formula & symmetry & case & experiment & method & remark & result \\
\hline
Ag$_9$In$_4$ with 4/36 substitution of Ag atoms by Zn and 3/16 substitution of In atoms by Sb & - & - & - & DFT-r2SCAN & it fails the test of stability & relative formation volume -5.59 %; enthalpy of formation -0.0112 eV/atom; energy above the convex hull of competing phases 0.057 eV/atom \\
CeFe2Si2 & I4/mmm & - & - & DFT-r2SCAN & - & energy above the convex hull 0.0 meV/atom; cohesive energy 5.04 eV/atom; DOS(E$_F$) 0.53 per eV per atom; γ$_{band}$ 6.25 mJ/(mol K²); density ρ 6.22 g/cm^3 \\
B1 SrO & - & - & linear thermal expansion coefficient = 13.5 10⁻⁶/K (cubic, 293 to 923 K), Grüneisen parameter = 1.733 (rock salt, 296 K, thermodynamic, from expansion, bulk modulus and heat capacity), heat capacity = 44.736 J/(mol K) (298 K, from polynomial fit against temperature), standard entropy = 54.4 J/(mol K) (298.15 K, evaluated compilation) & PET-OMAD-S (machine-learned potential) & - & mean linear expansion coefficient α at 300 K 12.75 10⁻⁶/K; thermodynamic Grüneisen parameter γ$_{th}$ at 300 K 1.512; isobaric heat capacity C$_p$ at T = 300 K 46.00 J/(mol K); entropy at 298.15 K 56.62 J/(mol K) \\
YSc$_3$(BO$_3$)$_4$ & P$\bar{1}$, no. 2 & - & - & DFT-r2SCAN & - & phonon entropy S$_{ph}$(50 K) 10 J/(mol K); phonon entropy S$_{ph}$(100 K) 56 J/(mol K); phonon entropy S$_{ph}$(200 K) 178 J/(mol K); phonon entropy S$_{ph}$(298 K) 288 J/(mol K); phonon entropy S$_{ph}$(600 K) 550 J/(mol K); phonon entropy S$_{ph}$(1000 K) 778 J/(mol K) \\
Gd$_2$OSeF$_2$ & P6$_3$/m, no. 176 & - & - & DFT-r2SCAN & - & phonon entropy S$_{ph}$(50 K) 13.8 J/(mol K); phonon entropy S$_{ph}$(100 K) 49.8 J/(mol K); phonon entropy S$_{ph}$(200 K) 117.0 J/(mol K); phonon entropy S$_{ph}$(298 K) 166.8 J/(mol K); phonon entropy S$_{ph}$(600 K) 265.2 J/(mol K); phonon entropy S$_{ph}$(1000 K) 339.6 J/(mol K) \\
Ta2VC2 & R-3m & - & - & r2SCAN+DMFT at 600 K with a fixed double counting & - & percentage of magnetic-ion-derived states at the poorer edge of the DMFT gap E$_g$, reported as 0 if E$_g$ is zero or set by a wide band 0.00 %; electronic heat capacity coefficient by DMFT 3.95 mJ/(mol K²) \\
cubic NiP2 & Pa-3 & - & heat capacity = 66.96 J/(mol K) (cubic pyrite type, ceramic, 303.64 K, calorimetry with 4He cooling); NiP2 (C2/c): standard entropy = 73.3 J/(mol K) (298 K) & PET-OMAD-S (machine-learned potential) & - & lowest ω$_{opt}$(Γ) (< 0 if imaginary) 147.0 1/cm; mean linear expansion coefficient α at 300 K 8.634 10⁻⁶/K; thermodynamic Grüneisen parameter γ$_{th}$ at 300 K 1.579; isobaric heat capacity C$_p$ at T = 300 K 63.51 J/(mol K); entropy at 298.15 K 59.94 J/(mol K) \\
TaW2Mo3 & P4/mmm & - & - & DFT-r2SCAN & - & energy above the convex hull 1 meV/atom; cohesive energy 6.90 eV/atom; DOS(E$_F$) 0.44 per eV per atom; γ$_{band}$ 6.30 mJ/(mol K²); density ρ 14.42 g/cm^3; formation energy per atom including spin-orbit coupling -0.095 eV/atom \\
Hf$_4$Co$_2$Cu & R$\bar{3}$m, no. 166 & -2.4% uniaxial strain along [0001] & - & PBEsol+DMFT & - & γ$_{el}$ 19.383 mJ/(mol K²) \\
TiW & Amm2, no. 38 & - & - & DFT-r2SCAN & - & molar heat capacity at constant volume at 50 K 11.8 J/(mol K); molar heat capacity at constant volume at 100 K 30.4 J/(mol K); molar heat capacity at constant volume at 200 K 43.4 J/(mol K); molar heat capacity at constant volume at 298 K 46.8 J/(mol K); molar heat capacity at constant volume at 600 K 49.0 J/(mol K); molar heat capacity at constant volume at 1000 K 49.6 J/(mol K) \\
L-SbOF & Pnma, no. 62 & - & - & r2SCAN+rVV10 & - & phonon entropy S$_{ph}$(50 K) 10.5 J/(mol K); phonon entropy S$_{ph}$(100 K) 28.5 J/(mol K); phonon entropy S$_{ph}$(200 K) 58.8 J/(mol K); phonon entropy S$_{ph}$(298 K) 81.6 J/(mol K); phonon entropy S$_{ph}$(600 K) 128.7 J/(mol K); phonon entropy S$_{ph}$(1000 K) 165.6 J/(mol K) \\
Nd2Zn5Pb & Cmcm & - & - & DFT-r2SCAN & 4f levels left out & energy above the convex hull 3 meV/atom; DOS(E$_F$) 0.39 per eV per atom; γ$_{band}$ 7.36 mJ/(mol K²); density ρ 8.16 g/cm^3; formation energy per atom including spin-orbit coupling -0.464 eV/atom \\
CdZnTe$_2$ & Cm, no. 8 & - & - & r2SCAN+rVV10 & - & molar heat capacity at constant volume at 50 K 47.6 J/(mol K); molar heat capacity at constant volume at 100 K 78.0 J/(mol K); molar heat capacity at constant volume at 200 K 93.6 J/(mol K); molar heat capacity at constant volume at 298 K 96.8 J/(mol K); molar heat capacity at constant volume at 600 K 99.2 J/(mol K); molar heat capacity at constant volume at 1000 K 99.6 J/(mol K) \\
YFe$_3$ & P6$_3$/mmc, no. 194 & - & - & DFT-r2SCAN & - & phonon entropy S$_{ph}$(50 K) 8.8 J/(mol K); phonon entropy S$_{ph}$(100 K) 38.0 J/(mol K); phonon entropy S$_{ph}$(200 K) 91.2 J/(mol K); phonon entropy S$_{ph}$(298 K) 127.6 J/(mol K); phonon entropy S$_{ph}$(600 K) 195.2 J/(mol K); phonon entropy S$_{ph}$(1000 K) 245.6 J/(mol K) \\
germanium-tellurium-selenium-sulfur glass (44 at.% Ge, 22 at.% Te, 11 at.% Se and 23 at.% S) & - & - & - & r2SCAN+rVV10 & a learned potential made the glass & vibrational entropy at 300 K 4.74 k_B per atom; zero point energy E$_{ZP}$ 28.8 meV/atom \\
Co$_2$GaGe & Fm$\bar{3}$m, no. 225 & on the lattice of Co2AlGe & - & PBEsol+DMFT & - & γ$_{el}$ 25.488 mJ/(mol K²) \\
Sc$_4$SbN$_2$S & P$\bar{6}$m2, no. 187 & - & - & DFT-r2SCAN & - & energy above the convex hull 142 meV/atom; cohesive energy 5.66 eV/atom; DOS(E$_F$) 0.54 per eV per atom; γ$_{band}$ 10.16 mJ/(mol K²); density ρ 4.81 g/cm^3; formation energy per atom including spin-orbit coupling -1.763 eV/atom \\
sarcopside-type Co3(PO4)2 & P21/c & - & - & r2SCAN+U & - & phonon entropy S$_{ph}$(50 K) 10 J/(mol K); phonon entropy S$_{ph}$(100 K) 49 J/(mol K); phonon entropy S$_{ph}$(200 K) 139 J/(mol K); phonon entropy S$_{ph}$(298 K) 217 J/(mol K); phonon entropy S$_{ph}$(600 K) 396 J/(mol K); phonon entropy S$_{ph}$(1000 K) 549 J/(mol K) \\
NbSiSb & P4/nmm, no. 129 & - & - & DFT-r2SCAN & - & energy above the convex hull 0.0 meV/atom; cohesive energy 5.01 eV/atom; DOS(E$_F$) 0.16 per eV per atom; γ$_{band}$ 1.11 mJ/(mol K²); density ρ 7.35 g/cm^3; formation energy per atom including spin-orbit coupling -0.462 eV/atom \\
La$_2$Rh$_2$Zn & Immm, no. 71 & - & - & DFT-r2SCAN & - & energy above the convex hull 30 meV/atom; cohesive energy 4.76 eV/atom; DOS(E$_F$) 0.75 per eV per atom; γ$_{band}$ 8.85 mJ/(mol K²); density ρ 8.32 g/cm^3 \\
TiRuPtGa & I$\bar{4}$m2, no. 119 & - & - & DFT-r2SCAN & - & energy above the convex hull 0.0 meV/atom; cohesive energy 5.69 eV/atom; DOS(E$_F$) 0.26 per eV per atom; γ$_{band}$ 2.40 mJ/(mol K²); density ρ 11.92 g/cm^3; formation energy per atom including spin-orbit coupling -0.810 eV/atom \\
AuAsSe & Pca2$_1$, no. 29 & - & - & r2SCAN+rVV10 & - & phonon entropy S$_{ph}$(50 K) 19.2 J/(mol K); phonon entropy S$_{ph}$(100 K) 46.5 J/(mol K); phonon entropy S$_{ph}$(200 K) 88.2 J/(mol K); phonon entropy S$_{ph}$(298 K) 116.1 J/(mol K); phonon entropy S$_{ph}$(600 K) 166.8 J/(mol K); phonon entropy S$_{ph}$(1000 K) 204.9 J/(mol K) \\
Rb$_3$CuO$_2$ & P2$_1$/c, no. 14 & - & - & DFT-r2SCAN & - & phonon entropy S$_{ph}$(50 K) 41.4 J/(mol K); phonon entropy S$_{ph}$(100 K) 100.8 J/(mol K); phonon entropy S$_{ph}$(200 K) 181.8 J/(mol K); phonon entropy S$_{ph}$(298 K) 235.2 J/(mol K); phonon entropy S$_{ph}$(600 K) 334.8 J/(mol K); phonon entropy S$_{ph}$(1000 K) 409.8 J/(mol K) \\
Dy2SnS5 & Pbam & - & - & DFT-r2SCAN & - & phonon entropy S$_{ph}$(50 K) 24.0 J/(mol K); phonon entropy S$_{ph}$(100 K) 78.4 J/(mol K); phonon entropy S$_{ph}$(200 K) 176.0 J/(mol K); phonon entropy S$_{ph}$(298 K) 246.4 J/(mol K); phonon entropy S$_{ph}$(600 K) 379.2 J/(mol K); phonon entropy S$_{ph}$(1000 K) 480.0 J/(mol K) \\